Computed values

compound & symmetry & system & theory & remark & result & experiment \\
\hline
BiSeI & Pnma & - & r2SCAN+rVV10 & - & formation energy relative to the convex hull 0.0 meV per atom; cohesive energy 2.73 eV/atom; density 6.95 g cm⁻³; DFT+SOC formation energy -0.404 eV/atom & density 7.16 g/cm³ (298 K, X-ray), formation enthalpy -102.7 kJ/mol (powder, 298 K, EMF of concentration cells) \\
K2MoI4O14 & C2/c & - & DFT-r2SCAN & - & magnitude of CQ(Mo) 3.33 MHz; maximum molybdenum nuclear quadrupole resonance (NQR) frequency 0.939 MHz & - \\
Mo0.25W0.75Se2/ZrNI heterobilayer & - & - & r2SCAN+rVV10 with HSE06 band edges & this method failed a lab check: barrier for holes & valence band offset Ev(bottom layer) − Ev(top layer) -0.0582 eV & - \\
Pb(AsF6)F & P-1 & (011) surface, ending in PbF over F, from the bulk band edges & r2SCAN+rVV10 & - & surface electron affinity χ 3.3 eV & - \\
IrSbSe4 & C2/m & - & HSE06 + SOC & - & undoped Seebeck coefficient along the best-conducting direction at 600 K 436 μV K⁻¹; undoped Seebeck coefficient along the best-conducting direction at 900 K 263 μV K⁻¹; intrinsic Seebeck coefficient along the second most conductive axis at 600 K -37 μV K⁻¹; intrinsic Seebeck coefficient along the second most conductive axis at 900 K -172 μV K⁻¹; 600 K undoped thermopower along the axis of third-highest σ -417 μV K⁻¹; 900 K undoped thermopower along the axis of third-highest σ 59 μV K⁻¹ & - \\
Cr2TiSe6 & C2/m & - & r2SCAN+rVV10 & - & volume magnetization μ0M 0.30 T; spin polarization at the Fermi level 47 % & - \\
La8Sb5Te & I-4 & - & r2SCAN+rVV10 & - & electric field gradient Vzz at Te 7.47 ×10²¹ V/m²; Te quadrupolar asymmetry parameter ηQ 0.00 & - \\
EuHo2S4 & Pnma & - & DFT-r2SCAN & - & bulk modulus divided by modulus of rigidity 1.77; speed of longitudinal sound waves 4.28 km/s; transverse sound velocity 2.43 km/s; average sound velocity 2.70 km/s; Debye temperature TD 280 K; κL,min 0.62 W/(m·K) & - \\
sulvanite Cu3NbTe4 & P-43m & Nb on Cu's site, in the growth that favours it most & r2SCAN+rVV10 with HSE06 band edges & - & formation energy at the VBM for charge state +2 1.18 eV; formation energy at the VBM for charge state +1 1.27 eV; formation energy at the VBM for charge state 0 1.89 eV; formation energy at the VBM for charge state -1 3.12 eV; formation energy at the VBM for charge state -2 4.92 eV & - \\
CuZn2GaS4 & I-42m & Cu vacancy & DFT-HSE06 & - & transition level ε(0/-1) measured from the VBM 0.11 eV; transition level ε(0/-1) measured down from the CBM 2.52 eV & - \\
amorphous (ZnO)0.4(SnO2)0.39(MgO)0.21 & - & - & r2SCAN+rVV10 & a learned potential made the glass & density 5.726 g cm⁻³; tensile modulus 126.111 GPa; average coordination number of the cations 5.161; average bond length 2.047 Å; formation energy relative to the pure elements -1.910 eV/atom & - \\
HfFeSi & P4/nmm & - & GAM & doubtful: it relaxed to a cell whose proportions differ from the given one's by over 8% & lowest Γ-point phonon frequency excluding acoustic modes (imaginary reported as negative) 122.8 cm⁻¹ & - \\
Hf2CBi2 & R-3m & - & r2SCAN+rVV10 & metallic, and in good metals electrons carry most of the heat & bulk modulus divided by modulus of rigidity 2.43; speed of longitudinal sound waves 2.84 km/s; transverse sound velocity 1.46 km/s; average sound velocity 1.64 km/s; Debye temperature TD 174 K; κL,min 0.41 W/(m·K) & - \\
In3Al2NP4 & Cm & (010) surface, 7.8 Å film & HSE12+SOC & - & surface IP 6.1 eV & - \\
Ba3CuAu3 & Imm2 & - & DFT-r2SCAN & - & calculated Eg 0.0 eV & - \\
La3Co4Ga2 & C2/m & - & DFT-r2SCAN & - & max. atomic-sphere spin moment ms 1.56 μB & - \\
Ca3YIn12 & P4/mmm & - & DFT-r2SCAN & - & absorption cross section per unit volume of a small sphere in water from 400 to 700 nm 11 μm²/μm³; absorption cross section per unit volume of a small sphere in water from 700 to 1350 nm 2.2 μm²/μm³ & - \\
Sr4As3 & Pbam & - & r2SCAN+rVV10 shifted to the HSE06 gap & - & static refractive index n(0) 2.79; ε∞ 7.76; n(589 nm) 3.31; long-wavelength refractive-index anisotropy 0.089; birefringence at a wavelength of 589 nm 0.051; lowest photon energy with direct absorption coefficient α_dir ≥ 1 μm⁻¹ 1.90 eV & - \\
In2TiO5 & Cmcm & - & DFT-r2SCAN & without LO-TO splitting & highest-frequency Γ mode without LO–TO splitting 790 cm⁻¹ & - \\
Sr(OH)2 & Pnma & Tm substituting for Sr (TmSr), in the growth limit that most favours this defect & r2SCAN with HSE06 band edges & further charges may be stable & formation energy at the VBM for charge state +1 -2.58 eV; formation energy at the VBM for charge state 0 3.14 eV; formation energy at the VBM for charge state -1 8.80 eV & - \\
La3Ir & Pnma & Ir_La–La_Ir double antisite, charge: 0 & DFT-r2SCAN & - & formation energy of a pair of neighbouring anti-site defects 4.01 eV & - \\
K2Pd3Se4 & Fddd & - & r2SCAN+rVV10 & - & m*h,a 1.1 m0; hole effective mass along [010] 1.6 m0; effective mass of holes in the c direction 6.5 m0 & - \\
Ba2PdPtSn4 & Amm2 & - & DFT-r2SCAN & - & elastic tensor component C44 8.0 GPa; elastic tensor component C55 16.4 GPa; elastic tensor component C66 46.3 GPa & - \\
YSc5Se6 & C2/m & - & DFT-r2SCAN & - & worst-axis resistivity scaling figure of merit ρ0 × λ 13.4 ×10⁻¹⁶ Ω m² & - \\
Cs2Zr(PO4)2 & P-3m1 & - & DFT-r2SCAN & - & B0 55 GPa & - \\
BeZnS2 & P3m1 & -2% uniaxial strain parallel to [1-100] & MACE-MPA-0 (machine-learned potential) & - & strain energy Es 2.237 meV per atom; uniaxial tensile stress (negative in compression) -2.064 GPa & - \\
Sc2MoAg & P4/mmm & - & DFT-r2SCAN & - & electric field gradient Vzz at Sc 1.32 ×10²¹ V/m²; Sc quadrupolar asymmetry parameter ηQ 0.05; magnitude of CQ(Sc) 7.03 MHz; maximum scandium nuclear quadrupole resonance (NQR) frequency 1.51 MHz; electric field gradient Vzz at Mo 7.77 ×10²¹ V/m²; Mo quadrupolar asymmetry parameter ηQ 0.02 & - \\
ScHfZn4 & P4/mmm & - & DFT-PBEsol & - & electron-phonon resistivity at 300 K 18 μΩ-cm & - \\
InSbS4 & P2/m & - & AMSET without the carriers' screening of phonons (r2SCAN's bands fitted to HSE06's, with spin-orbit coupling) & - & AMSET-calculated electron mobility μe at 900 K 11 cm²/Vs; AMSET power factor at 900 K and optimal electron doping 9.8 μW/(cm K²); Seebeck coefficient calculated with AMSET at 900 K and an electron concentration of 10¹⁹ cm⁻³ -422 μV K⁻¹; peak n-type ZT at 900 K with an assumed lattice thermal conductivity 0.60; electron mobility μe at 900 K along the second-highest-mobility axis (AMSET) 10 cm²/Vs; inverse electron lifetime due to polar phonons in the impurity-free crystal at 900 K 244.5 per ps & - \\
W3Ta & P4/mmm & in the W3Mo lattice & TM & - & density of electronic states g(E) within roughly 0.2 eV on either side of the Fermi level 0.348 states/eV per atom; Fermi-surface average of vF 7.865 10⁵ m/s & - \\
Cr2(SO4)3 & R-3 & - & r2SCAN+U & - & elastic tensor component C15 3.7 GPa & - \\
C4H8N10O2 & P-1 & - & r2SCAN+rVV10 & - & electron effective mass along an axis tilted 13 degrees from [11−1] 3.2 m0; electron effective mass along an axis tilted 17 degrees from [1−10] 13 m0; electron effective mass along an axis tilted 6 degrees from [101] 24 m0 & - \\